Experimental results

formula & method & cell volume [Å³] \\
\hline
Al2NiO4 (cubic, Fd-3m, 56 atoms per cell) & experiment & 524.8 \\
Ag3O4 (P21/c, Z = 2, diffraction) & experiment & 179.7 \\
Sb2Te3 (R-3m, hexagonal axes, Z = 3, powder X-ray diffraction) & experiment & 479.7 \\
KSnSb (P63mc, Z = 2, 298 K, powder XRD) & experiment & 215.5 \\
Zn4B6SO12 (I-43m, 46 atoms per cell, 140 K, diffraction) & experiment & 445.1 \\
C4H2O3F6 (P212121, 60 atoms per cell, 200 K, diffraction) & experiment & 712.3 \\
N2H16PbC6P2O6 (C2/c, 132 atoms per cell, 100 K, diffraction) & experiment & 1220 \\
NO2 (Im-3, Z = 12, single crystal, 20 K, single-crystal neutron diffraction) & experiment & 455.4 \\
MnSbRu2 (Fm-3m, Z = 4, powder) & experiment & 238.3 \\
SrSiNi2 (Pmmn, Z = 2, X-ray diffraction) & experiment & 149.2 \\
SrIn2O4 (Pnma, Z = 4, diffraction) & experiment & 366.7 \\
Ce2O3 (hexagonal, P-3m1, Z = 1) & experiment & 79.48 \\
SnTe (NaCl type (B1), Fm-3m, 8 atoms per cell) & experiment & 248.3 \\
Ba3YbRu2O9 (6H perovskite, P63/mmc, Z = 2) & experiment & 428.9 \\
W (Im-3m, 2 atoms per cell, diffraction) & experiment & 31.7 \\
HoH9C4N2O8 (Pca21, Z = 4, 180 K, diffraction) & experiment & 908.7 \\
CuScO2 (R-3m, hexagonal axes, 12 atoms per cell, powder) & experiment & 153.5 \\
Fe2SiO4 (Fd-3m, 56 atoms per cell, 293 K, diffraction) & experiment & 558.9 \\
Cu2ZnSnS4 (I-42m, Z = 2, powder X-ray diffraction) & experiment & 319.9 \\
NaScP2H2O8 (Cc, 112 atoms per cell, 293 K, diffraction) & experiment & 1307 \\
K2P3 (Fmmm, Z = 8, single crystal, 100 K, single-crystal X-ray diffraction) & experiment & 1124 \\
NaRh2O4 (Pnma, 28 atoms per cell, diffraction) & experiment & 294.2 \\
Tb2Se2O7 (P42/ncm, Z = 4, diffraction) & experiment & 591.1 \\
Na2Cu4S3 (C2/m, 36 atoms per cell, diffraction) & experiment & 594.1 \\